Calculated properties

Ga2InScO6 (R3, no. 146) by DFT-LDA -> V/N 10.5 Å3/atom
VO (P63/mmc) by HSE06+D3 -> V/N 9.4 Å3/atom; vs lab value: VO (Fm-3m): volume = 8.57 Å³/atom (diffraction)
SnZnK5Rb2 (P-6m2, no. 187) by DFT (r2SCAN) -> V/N 63.8 Å3/atom
NbTaTiC3 (I4mm, no. 107) by DFT (PBEsol) -> V/N 10.7 Å3/atom
rutile MgF2 by DFT (PBEsol) -> V/N 10.9 Å3/atom; vs lab value: volume = 10.73 Å³/atom (diffraction)
AuAg2In (P3m1) by DFT-LDA -> V/N 17.6 Å3/atom
FeYb2P2 (Cmc21, no. 36) by DFT (r2SCAN) -> V/N 20.1 Å3/atom
SrAlSiH (P3m1) by r2SCAN+rVV10 -> V/N 18.9 Å3/atom
CuNb (P63/mmc, no. 194) by PET-OMAD-S (machine-learned potential) -> V/N 16.1 Å3/atom
AlGaN2 (P3m1, no. 156) by SevenNet-l3i5 (machine-learned potential) -> V/N 11.2 Å3/atom
Al2Na2Sb2O7 (P-3m1, no. 164) by r2SCAN+rVV10 -> V/N 15.5 Å3/atom
Rh2Ru2BaB4 (P-4, no. 81) by DFT (PBE) -> V/N 13.2 Å3/atom